Computed values

Within Boltzmann equation in PET-MAD, on a structure that the potential relaxed and DFT didn't, PtSnSb (P21/c, monoclinic) (temperature: 300) is found to have a coherence fraction κC/κL at 300 K (MLIP, BTE) of 2 %, a 4-phonon scattering normalised by total scattering for heat-transporting modes at 300 K (phonon Boltzmann equation, MLFF) of 5 % and a mean free path above which phonons carry half of the heat at 300 K (Boltzmann transport, machine-learned potential) of 56.2 nm.
La2Co2O3Se2 (I4/mmm, tetragonal) (double counting: following, kelvin: 600) was studied in PBEsol+DMFT at 600 K, where its relative DMFT spectral weight of the magnetic ions at the poorer gap edge (taken as 0 for no gap or a gap set by a wide band) equals 72 %.
Within r2SCAN, HfIrPt2 (P4/mmm, tetragonal) is found to have a net magnetic moment μ of 0.0 μ_B/atom.
Ba2SrMoO6 (Fm-3m, cubic) was studied in PBE, where its volume equals 16 Å^3/atom.
Within MACE-MPA-0 (machine-learned potential), Y2MnSe4 (Fd-3m, cubic) (lattice fixed to that of Y2ZnSe4) is found to have a min. optical phonon freq. at Γ (imag. as negative) of 41.47 cm-1.
rock-salt ThGe was studied in PBEsol, fully quasi-harmonic, where its fully quasi-harmonic average linear thermal expansivity at 300 K using the PBEsol functional equals 7.2 ppm/K.
SnS2 (Ibam) was studied in r2SCAN+rVV10, where its ΔHf equals -0.4 eV atom⁻¹. In the lab, SnS2 (P-3m1) shows a formation enthalpy of -167 kJ/mol (298 K).
Within AM05, B2 W0.5Mo0.5 (Pm-3m, cubic) (P4/mmm before relaxation) is found to have a ΔHf of 0.0 eV atom⁻¹.
Within optB86b-vdW, LiSnI3 (R-3) is found to have a ΔHf of -0.8 eV atom⁻¹.
Within r2SCAN, BaSrZrO4 (C2/m, monoclinic) is found to have a calculated density of 5.57 g cm⁻³.
Within PBEsol, zinc-blende ZnSe (F-43m) is found to have an isotropic average of the lattice thermal conductivity tensor at 300 K of 19.70 W/m·K and an isotopically pure lattice thermal conductivity κ_pure at 300 K, averaged over x, y and z of 20.73 W/m·K. When it is measured, the thermal conductivity is 0.19 W/(cm K) (300 K, lattice part).
ordered Sn0.5Ge0.25Si0.25O2 (C2/m, monoclinic) was studied in PBEsol, where its computed band gap equals 1.1 eV.
Within AM05, Ba2MgWSe6 (Fm-3m, cubic) is found to have a computed band gap of 0.0 eV.
MoSiC2 (P-4m2) was studied in SevenNet-0 (machine-learned potential), where its min. optical phonon freq. at Γ (imag. as negative) equals 161.2 cm-1.
Fe2V3O8 (Cmc21, orthorhombic) was studied in r2SCAN+U+rVV10, where its net magnetic moment μ equals 0.0 μ_B/atom.
Zn4Ge3Mo3O16 (Pmc21) was studied in r2SCAN with independent particles and HSE06's gap, where its high-frequency dielectric constant ε∞ in the independent-particle approximation equals 5.17, its Abbe number (νd) equals 13.8, its difference in optical absorption threshold between polarizations equals 0.05 eV, its photovoltaic efficiency limit for an absorber thickness of 500 nm equals 3.3 % and its absorption coefficient at 589 nm equals 0.00 per μm.
Within PBE, NbW3 (Fm-3m) (remark: doubtful: it includes the strain energy of another functional's geometry) is found to have a mixing enthalpy (reference states: Nb and W, both in space group Im-3m) of -59.07 meV atom⁻¹.
NbIr3 (Pm-3m, cubic) was studied in r2SCAN, where its λe-ph equals 0.224 and its electron MFP at 300 K equals 20.23 nm.
Within Boltzmann equation in PET-MAD, on a structure that the potential relaxed and DFT didn't, CsMgF3 (P63/mmc, hexagonal) (temperature: 300) is found to have an average phonon thermal conductivity at 300 K from Boltzmann transport with an ML potential of 4.79 W/m·K, a phonon thermal conductivity in the direction of highest conductivity at 300 K from Boltzmann transport calculations with an ML potential of 12.95 W/m·K, a κL along the lowest-κ direction at 300 K (MLIP, BTE) of 0.71 W/m·K, a highest-to-lowest directional ratio of lattice thermal conductivity κl at 300 K obtained by solving the BTE with a machine learning potential (MLP) of 18.18, an average isotopically pure lattice thermal conductivity at 300 K (BTE, machine-learning potential) of 4.85 W/m·K and a MLIP-BTE average phonon linewidth normalized by frequency at 300 K of 6.6 %.
Within r2SCAN, γ-CuBr (F-43m) is found to have a ΔHf of -0.3 eV atom⁻¹. In the lab, CuBr (F-43m) shows a formation enthalpy of -25 kcal/mol (298 K).
RbAu3Tl (Cmcm) was studied in r2SCAN, where its ΔHf equals -0.1 eV atom⁻¹.
MgGa2S4 (R-3m, rhombohedral) was studied in HSE06, where its computed band gap equals 2.3 eV.
HgAlS2 (P-1, triclinic) was studied in r2SCAN+rVV10, where its net magnetic moment μ equals 0.0 μ_B/atom.
Within rSCAN, Ti7NiSi8 (Pm) (remark: doubtful: it includes the strain energy of another functional's geometry) is found to have a ΔHf of -0.7 eV atom⁻¹.
CaHgCl4 (I41/a, tetragonal) was studied in r2SCAN+rVV10, where its mean refractive index change per unit pressure equals 10.63 10⁻³ per GPa, its maximum stress-optic constant C equals 20.49 per TPa, its maximum acousto-optic figure of merit M2 for longitudinal waves equals 6.05 10⁻¹⁵ s³/kg and its max. Brillouin FOM (n⁷p²/ρv) equals 163 10⁻⁹ m² s/kg.
Within r2SCAN, LiMnTe2 (I-42d, tetragonal) is found to have a largest atomic magnetic moment of 4.08 μ_B, a volume magnetization μ0M of 0.38 T, an absolute spin polarisation at the Fermi level of 100 % and a ferromagnetic stabilization energy relative to the lowest competing magnetic order of 89 meV per magnetic atom.
LaScS2 (R-3m, rhombohedral) was studied in linear response in r2SCAN, where its electron-phonon mass enhancement parameter λ equals 0.42.
AlPO4 (Cmcm, orthorhombic) was studied in r2SCAN, where its calculated density equals 3.50 g cm⁻³, its energy relative to competing phases equals 55 meV atom⁻¹ and its cohesive energy equals 5.86 eV atom⁻¹. When AlPO4 (trigonal, P3121) is measured, the density is 2.56 g/cm³ (single crystal, 298 K).
Within r2SCAN+D4, YBr3 (P63/mmc, hexagonal) is found to have a ΔHf of -2.0 eV atom⁻¹. Measurements on YBr3 (R-3) find a formation enthalpy of -845.6 kJ/mol (298 K, solution calorimetry in 4 N HX).
K2MnSiO5 (P21) was studied in r2SCAN+U, where its largest atomic magnetic moment equals 2.50 μ_B, its volume magnetization μ0M equals 0.00 T and its ferromagnetic stabilization energy relative to the lowest competing magnetic order equals -78 meV per magnetic atom.
Rb2AtI6Br (P1, triclinic) was studied in r2SCAN+rVV10, where its net magnetic moment μ equals 0.0 μ_B/atom.
VNbN2 (P-6m2) (on the lattice of HfNbN2) was studied in r2SCAN, where its bulk resistivity × MFP, basal plane equals 23.93 10⁻¹⁶ Ω m² and its c-axis resistivity–mean free path product equals 19.50 10⁻¹⁶ Ω m².